Calculated properties

Formula; Space group; Case; Method; Result; measured
In4BNP4; R3m; -; MACE-MPA-0 (machine-learned potential); "shear modulus (Hill average) 25.98 GPa; Young's modulus (Hill average) 70.01 GPa; elastic constant C11 111.6 GPa; elastic constant C12 56.93 GPa; elastic constant C13 51.40 GPa; elastic constant C33 151.1 GPa"; -
Sn4Ge2Se3Te3; P2/m; -; PET-MAD-S 1.6 (machine-learned potential); "shear modulus (Hill average) 26.73 GPa; Young's modulus (Hill average) 67.02 GPa; Poisson's ratio (Hill average) 0.254; longitudinal speed of sound in a polycrystal 3.639 km/s; transverse speed of sound in a polycrystal 2.090 km/s; elastic Debye temperature 227.5 K"; -
Hg₂Zn₃STe₄; R3m; -; PET-MAD-S 1.6 (machine-learned potential); "shear modulus (Hill average) 18.25 GPa; Young's modulus (Hill average) 48.35 GPa; elastic constant C11 68.84 GPa; elastic constant C12 31.94 GPa; elastic constant C13 30.71 GPa; elastic constant C33 92.32 GPa"; -
BaRa₂Ga₃Si₃H₃; R3; keeping the BaRa₂Al₃Si₃H₃ lattice; DFT-r2SCAN; "shear modulus (Hill average) 37.66 GPa; Young's modulus (Hill average) 88.73 GPa; elastic constant C11 111.5 GPa; elastic constant C12 17.94 GPa; elastic constant C13 22.82 GPa"; -
Ti₆CoCu; I4/mmm; -; EAM (force field); "shear modulus (Hill average) 34.70 GPa; Young's modulus (Hill average) 94.57 GPa; elastic constant C11 182.6 GPa; elastic constant C12 45.63 GPa; elastic constant C13 112.4 GPa; elastic constant C33 131.7 GPa"; -
SnGeSe₄; P4̄2c; -; PET-OMat-S (machine-learned potential); "shear modulus (Hill average) 9.27 GPa; Young's modulus (Hill average) 24.01 GPa; elastic constant C11 31.67 GPa; elastic constant C12 5.76 GPa; elastic constant C13 19.29 GPa; elastic constant C33 32.72 GPa"; -
Li2Mg2AlGaO6; C2; -; DFT-PBEsol; "shear modulus (Hill average) 114.4 GPa; Young's modulus (Hill average) 274.0 GPa; Poisson's ratio (Hill average) 0.198; longitudinal speed of sound in a polycrystal 8.605 km/s; transverse speed of sound in a polycrystal 5.283 km/s"; -
Hf₂AgAs₄; P4̄m2; -; PET-MAD-S 1.6 (machine-learned potential); "shear modulus (Hill average) 37.85 GPa; Young's modulus (Hill average) 100.4 GPa; elastic constant C11 170.0 GPa; elastic constant C12 90.51 GPa; elastic constant C13 61.51 GPa; elastic constant C33 123.8 GPa"; -
Ta2Nb2VN5; P-6m2; -; PET-OMat-S (machine-learned potential); "shear modulus (Hill average) 211.4 GPa; Young's modulus (Hill average) 521.0 GPa; elastic constant C11 605.6 GPa; elastic constant C12 180.3 GPa; elastic constant C13 146.5 GPa; elastic constant C33 767.0 GPa"; -
Sr₃Mg₂Cu₂As₄; P3̄m1; -; PET-OMat-S+D3(BJ) (machine-learned potential); "shear modulus (Hill average) 42.04 GPa; Young's modulus (Hill average) 101.3 GPa; elastic constant C11 125.2 GPa; elastic constant C12 33.95 GPa; elastic constant C13 28.86 GPa; elastic constant C33 88.26 GPa"; -
LiBi2NbO6; R3; -; DFT-PBEsol; "shear modulus (Hill average) 30.16 GPa; Young's modulus (Hill average) 78.55 GPa; elastic constant C11 149.0 GPa; elastic constant C12 85.85 GPa; elastic constant C13 24.38 GPa"; -
SrAg₂Te₂; I4/mmm; -; PET-OMAD-S+D3(BJ) (machine-learned potential); "shear modulus (Hill average) 26.55 GPa; Young's modulus (Hill average) 69.63 GPa; elastic constant C11 98.09 GPa; elastic constant C12 39.55 GPa; elastic constant C13 42.48 GPa; elastic constant C33 110.1 GPa"; -
Cd₆HfO₈; Fm3̄m; -; DFT-PBEsol; "shear modulus (Hill average) 43.65 GPa; Young's modulus (Hill average) 117.4 GPa; elastic constant C11 181.2 GPa; elastic constant C12 97.76 GPa; elastic constant C44 45.00 GPa; Poisson's ratio (Hill average) 0.344"; -
NaCl-type silver chloride; -; -; DFT-r2SCAN; "shear modulus (Hill average) 7.99 GPa; Young's modulus (Hill average) 22.79 GPa; elastic constant C11 70.70 GPa; elastic constant C12 41.34 GPa; elastic constant C44 5.19 GPa; Poisson's ratio (Hill average) 0.426"; shear modulus 7.1 GPa, Young's modulus 19.99 GPa (single crystal), C11 60.1 GPa (NaCl type, single crystal, 298 K), C12 36 GPa (single crystal, 298 K), C44 6.2 GPa (295 K), Poisson's ratio 0.4 (face centered cubic)
beryllium telluride; F4̄3m; -; DFT (LDA); "shear modulus (Hill average) 43.53 GPa; Young's modulus (Hill average) 106.7 GPa; elastic constant C11 107.2 GPa; elastic constant C12 43.35 GPa; elastic constant C44 53.58 GPa"; BeTe (F-43m): C11 89 GPa (film, Raman frequencies of folded acoustic phonons)
TaMnO₂F₄; P4/mmm; 1:1 superlattice; PET-OMat-S (machine-learned potential); "shear modulus (Hill average) 55.61 GPa; Young's modulus (Hill average) 143.7 GPa; elastic constant C11 264.1 GPa; elastic constant C12 26.82 GPa; elastic constant C13 19.85 GPa; elastic constant C33 391.3 GPa"; -
Cu4Ni2InSn; Imma; -; PET-OMat-S (machine-learned potential); "shear modulus (Hill average) 37.25 GPa; Young's modulus (Hill average) 101.8 GPa; highest zone-centre vibration of the computed cell 228.6 cm⁻¹; Poisson's ratio (Hill average) 0.366; longitudinal speed of sound in a polycrystal 4.409 km/s; transverse speed of sound in a polycrystal 2.026 km/s"; -
LuScGe₂O₇; C2; -; DFT-PBEsol; "shear modulus (Hill average) 48.12 GPa; Young's modulus (Hill average) 129.3 GPa; Poisson's ratio (Hill average) 0.344; longitudinal speed of sound in a polycrystal 6.013 km/s; transverse speed of sound in a polycrystal 2.932 km/s"; -
AuAg₃In₂; Pm; -; SevenNet-l3i5 (machine-learned potential); "shear modulus (Hill average) 6.09 GPa; Young's modulus (Hill average) 17.75 GPa; Poisson's ratio (Hill average) 0.457; longitudinal speed of sound in a polycrystal 2.730 km/s; transverse speed of sound in a polycrystal 0.766 km/s; elastic Debye temperature 95.82 K"; -
RhSc₂AlS₆; R3̄; -; PET-OMat-S (machine-learned potential); "shear modulus (Hill average) 31.60 GPa; Young's modulus (Hill average) 82.25 GPa; elastic constant C11 103.6 GPa; elastic constant C12 40.74 GPa; elastic constant C13 56.40 GPa; elastic constant C33 110.3 GPa"; -
Sn₂SiGe₃; P3m1; -; PET-MAD-S 1.6 (machine-learned potential); "shear modulus (Hill average) 29.72 GPa; Young's modulus (Hill average) 75.99 GPa; elastic constant C11 98.68 GPa; elastic constant C12 39.18 GPa; elastic constant C13 31.56 GPa; elastic constant C33 112.8 GPa"; -
ZrPdAg; P4/nmm; -; MACE-MPA-0 (machine-learned potential); "shear modulus (Hill average) 40.01 GPa; Young's modulus (Hill average) 106.7 GPa; elastic constant C11 138.0 GPa; elastic constant C12 99.65 GPa; elastic constant C13 87.44 GPa; elastic constant C33 139.2 GPa"; -
ZrRu2Sb; P4/mmm; -; PET-MAD-S 1.6 (machine-learned potential); "shear modulus (Hill average) 75.25 GPa; Young's modulus (Hill average) 196.2 GPa; elastic constant C11 244.2 GPa; elastic constant C12 137.7 GPa; elastic constant C13 111.3 GPa; elastic constant C33 289.0 GPa"; -
Au3In4; C2/m; -; SevenNet-0 (machine-learned potential); "shear modulus (Hill average) 8.27 GPa; Young's modulus (Hill average) 23.63 GPa; Poisson's ratio (Hill average) 0.429; longitudinal speed of sound in a polycrystal 2.535 km/s; transverse speed of sound in a polycrystal 0.895 km/s; elastic Debye temperature 104.8 K"; -